hexagonal Pd2CuIn (P-6m2) | r²SCAN | computed electronic band gap 0.00 eV
trigonal Na3Sc(BO3)2 (P-3) | r²SCAN | computed electronic band gap 4.22 eV
alpha-NaFeO2-type KBiSe2 | HSE | computed electronic band gap 1.75 eV; vs lab value: optical gap 1.09 eV (at room temperature, by diffuse reflectance, on a powder)
Ge2STe (R-3m) | GGA-PBE | computed electronic band gap 0.20 eV
LaTaF8 (P-4) | DD-r²SCANH with spin-orbit coupling | computed electronic band gap 9.56 eV
tetragonal ordered In0.25Ga0.75Sb (P-4m2) | HSE | computed electronic band gap 0.48 eV; vs lab value: In0.25Ga0.75Sb (alloy, F-43m): band gap 0.5 eV (polycrystal, 300 K, electrical and optical)
cubic TlBa2TeO6 (Fm-3m) | r²SCAN | computed electronic band gap 0.00 eV
B1 lead monosulfide, at a pressure of 4.5 GPa | LAK | computed electronic band gap 1.03 eV; vs lab value: PbS (Fm-3m) at ambient pressure: band gap 0.42 eV (300 K)
cubic LaZn (Pm-3m), -1% equibiaxial strain in (110) | GGA-PBEsol | computed electronic band gap 0.00 eV; vs lab value: unstrained LaZn (B2, Pm-3m): band gap 0 eV (a metal, no gap)
NaCl-type sodium iodide, at a pressure of 0.5 GPa | HSE06@PBE | computed electronic band gap 4.74 eV; vs lab value: NaI (Fm-3m) at ambient pressure: band gap 5.8 eV
T2-MgAl2C2 (P-3m1), -3% [11-20] uniaxial strain, lateral dimensions fixed | GGA-PBEsol | computed electronic band gap 1.66 eV
murdochite-type PbCu6O8 | HSE | computed electronic band gap 1.87 eV
trigonal Li5Pd4 (P-3m1) | r²SCAN | computed electronic band gap 0.00 eV
tetragonal NaAlTe2 (I4/mcm) | DD-r²SCANH with spin-orbit coupling | computed electronic band gap 2.37 eV
trigonal LuAgMgS3 (P3m1) | r²SCAN | computed electronic band gap 1.02 eV
trigonal Al2NP(11-20) (P3m1), t_film = 6.9 Å | HSE | computed electronic band gap 2.40 eV